Formula, Symmetry, Case, Method, Remark, Result, lab value
ferric oxychloride (FeOCl), Pmmn, -, r2SCAN+rVV10, -, heat of formation -1.47 eV atom⁻¹, "formation enthalpy = -411 kJ/mol (powder, 298.15 K, HCl solution calorimetry)"
Ga2TeSeS, Cc, -, r2SCAN + spin-orbit coupling, -, r2SCAN band gap with spin-orbit coupling 1.40 eV, -
RhCr2C, R3m, -, r2SCAN, -, heat of formation -0.01 eV atom⁻¹, -
FeCuCl4, P-42c, -, r2SCAN+U+rVV10, -, convex hull distance ΔE_hull 72 meV/atom; density ρ 3.08 g/cm³, -
Ag2CeBaCl8, P-1, -, r2SCAN+rVV10, -, mean net atomic charge of Ag from Bader analysis 0.67 e; mean net atomic charge of Ba from Bader analysis 1.62 e; mean net atomic charge of Ce from Bader analysis 2.22 e; mean net atomic charge of Cl from Bader analysis -0.65 e, -
SBr3Cl, Pmn21, -, r2SCAN+rVV10, -, electron effective mass along the c axis 1.2 m_e; a-axis electron effective mass 1.2 m_e, -
LiMnAs, F-43m, -, r2SCAN+rVV10, -, bulk modulus K 56 GPa, -
CeKP2S6, P21/c, -, r2SCAN, -, occupation n_3p per S atom 4.6; occupied S 3p band centre relative to the VBM -2.95 eV, -
Zn4RbP3, P4/mmm, -, r2SCAN, -, nearest-neighbour Zn–P distance 2.39 Å; nearest-neighbour Rb–P distance 3.61 Å, -
ordered Sc5As1.5P1.5, P-62m, -, r2SCAN, -, log-log slope of magnetic moment versus volume 1.49; bulk modulus 98.4 GPa, -
InBa3N3, P63/m, lattice parameters set to Ba3GaN3 values, HSE06, -, theoretical bandgap 1.10 eV, -
BaSrAl, I4mm, -, r2SCAN, -, interband contribution to ε_2 at 3 eV 6.1; interband contribution to ε_2 at 5 eV 3.1, -
yttrium fluoroselenide (YSeF), Cmcm, -, r2SCAN, -, frequency of the strongest IR mode 191 cm⁻¹; intensity of the strongest IR band 418 km/mol; IR intensity summed over all modes 1192 km/mol; highest LO frequency of the IR-active modes 411 cm⁻¹, -
CuYCaTe3 (10-1) surface, P21/m, "Ca termination above Te, from the bulk band edges", HSE06, -, surface EA 3.12 eV, -
BeGeP2, Pna21, -, r2SCAN, -, "κ_L along a at 300 K (BTE, r2SCAN) 52.62 W/(m·K); r2SCAN lattice thermal conductivity κ_L in the b direction at 300 K from the phonon Boltzmann equation 52.72 W/(m·K); κ_ph ∥ c (300 K, BTE, r2SCAN) 52.32 W/(m·K); phonon mean-free-path at a normalised accumulated thermal conductivity of 0.5 at 300 K (Peierls–Boltzmann equation, r²SCAN) 473.3 nm; isotope-pure κ_ph at T = 300 K, averaged over directions (BTE, r2SCAN) 62.53 W/(m·K); τ_4ph⁻¹/τ_tot⁻¹ for heat-carrying modes (r2SCAN-BTE, T = 300 K) 4.9 %", -
OsBr6Cl2, P21/c, -, r2SCAN+rVV10, -, convex hull distance ΔE_hull 27 meV/atom; cohesive energy E_c 2.47 eV atom⁻¹; density ρ 4.77 g/cm³; heat of formation with spin-orbit effects included -0.240 eV atom⁻¹, -
zinc tetraphosphide (ZnP4), P21/c, -, r2SCAN, -, m_e* 0.43 m_e, -
2H-barium manganite, P63/mmc, -, r2SCAN+U, -, C11 165 GPa; C12 62.8 GPa; C13 28.4 GPa; C33 274 GPa; C44 3.8 GPa, -
B2 LaAg, -, -, optB88-vdW, -, heat of formation -0.28 eV atom⁻¹, -
AlRuMnSc, F-43m, 99Ru Mössbauer parameters, r2SCAN, -, Ru isomer shift relative to Ru metal -0.29 mm/s; quadrupolar coupling constant at the Ru nucleus 0.08 mm/s; electric field gradient (EFG) V_zz at ruthenium nuclei 1.09 ×10²¹ V/m²; asymmetry parameter of the electric field gradient at Ru 0.00, -
Ga3PtZr3, C2/m, -, r2SCAN, -, N(E_F) including spin-orbit coupling 0.48 per eV per atom, -
DyBa2SbO6, Fm-3m, potassium at the barium position (K_Ba), r2SCAN with HSE06 band edges, further charges may be stable, emission FWHM at 300 K for electron capture in charge state 0 0.62 eV, -
gallium monoxide (GaO), Immm, at p = 4 GPa, PBEsol, -, frequency of the lowest Γ-point optical mode (negative values denote imaginary frequencies) 159.1 cm⁻¹; average κ_L at 300 K 18.69 W/(m·K); average lattice thermal conductivity of the isotopically pure crystal at 300 K 18.85 W/(m·K), -
TiS, Pnma, -, HSE06, -, theoretical bandgap 0.00 eV, -